{"compound": "tetragonal BaYSe₂F", "space_group": "P4/mmm", "method": "r²SCAN and r²SCAN+rVV10", "static dielectric constant": 26}
{"compound": "orthorhombic MgCdS₂", "space_group": "Pna2₁", "method": "DFT (r2SCAN)", "static dielectric constant": 7}
{"compound": "In2GaAl2N5", "space_group": "I-4m2", "method": "DFT (PBEsol)", "remark": "doubtful", "static dielectric constant": 11}
{"compound": "cubic spinel Zn₂GeO₄", "space_group": "Fd3̄m", "method": "DFT (r2SCAN)", "static dielectric constant": 12, "experiment": "Zn2GeO4 (R-3): static permittivity 7.02 (polycrystal, infrared dispersion analysis)"}
{"compound": "orthorhombic RbO₂Cl", "space_group": "Cmcm", "system": "-0.5% equibiaxial strain in (001)", "method": "DFT (PBEsol)", "static dielectric constant": 7}
{"compound": "tetragonal NaLi₂BrI₂", "space_group": "I4/mmm", "system": "at 1 GPa", "method": "DFT (PBEsol)", "static dielectric constant": 12}
{"compound": "BaY2MgO5", "space_group": "Immm", "method": "DFT (r2SCAN)", "static dielectric constant": 23}
{"compound": "monoclinic GaV₃O₉", "space_group": "C2/c", "method": "r²SCAN+U", "static dielectric constant": 10}